Sc2BiAs in P6_3/mmc | r2SCAN | mean Bader charge (Sc) 1.60 e | mean Bader charge (Bi) -1.42 e | mean Bader charge (As) -1.79 e
La6Cu2C in P2_1/c, neutral carbon-site vacancy, C-rich conditions | r2SCAN | unrelaxed formation energy 0.80 eV
Sc3ZnN in Cmmm | r2SCAN | wavelength (dip in reflectance) 700 nm | reflectance (dip in reflectance) 43 %
Li2Pt(IO3)6 in P3 | r2SCAN | energy above hull 0.0 meV/atom | cohesive energy 3.07 eV/atom | density 5.29 g/cm³ | formation energy with spin-orbit coupling -0.556 eV/atom
HgCrAsO6 in P312 | HSE06 | sizes of the largest moments within atomic spheres (Cr) 1.01 μB
CaZnAs(110) surface in C2/m, 11.6 Å thick layer | PET-MAD-S 1.6 (machine-learned potential) | surface energy 1.01 J/m2
Nb3VW2 in P3m1 | PBEsol | volume 16.1 Å³/atom
TiSi(110) (Pnma)/InGaAs2(100) (P-4m2) [zincblende (110)] stack | r²SCAN+rVV10 | shortest distance across 2.39 Å | interface dipole -0.103 eV
rock-salt hafnium carbide in Fm-3m | r2SCAN | superconducting temperature at other mu star (0.10) 0.00 K | superconducting temperature at other mu star (0.16) 0.00 K
KTl6In7S14 in R-3, temperature: 300 | Boltzmann equation in PET-MAD, on a structure that the potential relaxed and DFT didn't | mean lattice thermal conductivity at 300 K by the Boltzmann equation in a learned potential 0.89 W/(m K) | lattice thermal conductivity in its best direction at 300 K by the Boltzmann equation in a learned potential 0.98 W/(m K) | lattice thermal conductivity in its worst direction at 300 K by the Boltzmann equation in a learned potential 0.72 W/(m K) | ratio of the best direction's lattice thermal conductivity to the worst's at 300 K by the Boltzmann equation in a learned potential 1.36 | mean lattice thermal conductivity with one isotope of each element at 300 K by the Boltzmann equation in a learned potential 0.89 W/(m K) | mean width of the phonons, as a share of their frequency, at 300 K by the Boltzmann equation in a learned potential 6.71 %
Mg3Sb2 in P-3m1 | r²SCAN+rVV10 | vibrational free energy (50 K) 28 meV/atom | vibrational free energy (100 K) 23 meV/atom | vibrational free energy (200 K) 1 meV/atom | vibrational free energy (298 K) -31 meV/atom | vibrational free energy (600 K) -175 meV/atom | vibrational free energy (1000 K) -424 meV/atom
Ba4LaBi3O12 in Im-3m | r2SCAN | density 7.33 g/cm³
LuHfGe4 in Pm | r2SCAN | volume 18.8 Å³/atom
GdFe4P12 in Im-3 | r2SCAN | formation energy -0.54 eV/atom
Li3Ce2ZrS6 in C2/m | r2SCAN | largest spin moment within a sphere 0.99 μB
a-Ge–Se (43 at.% Ge and 57 at.% Se) | r²SCAN+rVV10 (remark: a learned potential made the glass) | electronic dielectric constant 9.17 | static dielectric constant 17.6
Co2FeAl(110) (Fm-3m)/ZnS(110) (F-43m) stack | r²SCAN+rVV10 (remark: this method failed a lab check: work of separation) | work of separation 1.35 J/m²
La3BC2Br2 in Pnma | r2SCAN | volume 22.3 Å³/atom [observed: volume = 22.01 Å³/atom (diffraction)]
barium magnesium carbonate(01-12) surface in R-3m, outermost layer O, subsurface C, 2 O and BaMg | r2SCAN | surface energy 0.70 J/m2
calcium gallate in P2_1/c, promethium dopant on a calcium site, Wyck. 4e, frac. coords [0.46, 0.24, 0.15] | HSE06 (remark: 4f levels left out) | transition level above valence band (+1/0) 4.83 eV | transition level below conduction band (+1/0) 0.05 eV
TaC(100) (Fm-3m)/AgCu2PS4(110) (Pmn2_1) stack | r²SCAN+rVV10 | shortest distance across 2.59 Å | interface dipole -0.01 eV
SrAuF6 in C2/m | r2SCAN | magnetic moment 0.00 μB/atom
Pb4CrSb3O13 in R3m | r²SCAN+U | electron density of states mass 0.31 m_e | effective density of conduction states at 300 K 4.3e+18 per cm³ | distance to the next conduction band of its spin 1.43 eV | hole mass 3.6 m_e | hole density of states mass 5.3 m_e | effective density of valence states at 300 K 3e+20 per cm³
YAl in Pbcm | r2SCAN | width of hyperbolic range 0.00 eV | mean interband ε2 from 800 to 2500 nm 40
Sr3CuPtO6 in C2/c | r²SCAN + spin-orbit coupling | orbital moments (spins along [1 0 −0.09], Cu) 0.020 μB | orbital moments (spins along [0.07 0 1], Cu) 0.021 μB
HfTa2Se6 in C2/m | r²SCAN+D4 | exfoliation energy 17.7 meV/Å² | exfoliation energy without the dispersion term 5.74 meV/Å²
Mg4In in Imma | r2SCAN | density 3.13 g/cm³
lutetium niobate in P2/c | r2SCAN | rms displacement at 298 K (O, a) 0.076 Å | rms displacement at 298 K (O, b) 0.077 Å | rms displacement at 298 K (O, c) 0.079 Å
Cd2PtI8 in C2/m | r²SCAN+rVV10 | energy above hull 48 meV/atom | cohesive energy 2.27 eV/atom | density 5.65 g/cm³ | formation energy with spin-orbit coupling -0.399 eV/atom
Cs2CdS2 in Ibam, biaxially strained by +1.6% in the (010) plane | PBEsol (remark: without LO-TO splitting) | highest zone-center phonon 264 cm-1
Cs2Pb2Po(CO3)F2 in P-6m2 | HSE06 with spin-orbit coupling | band gap with spin-orbit coupling in HSE06 0.19 eV | excess of the least direct gap over the band gap with spin-orbit coupling in HSE06 0.00 eV
spinel silicon nitride, (111) biaxial strain, ε_∥ = +3%, ε_⊥ = 0 | DD-RSH-CAM | calculated smallest direct gap 4.688 eV | median energy of the optical transitions 11.85 eV [observed: unstrained Si3N4 (c (cubic), Fd-3m): band gap = 4.8 eV]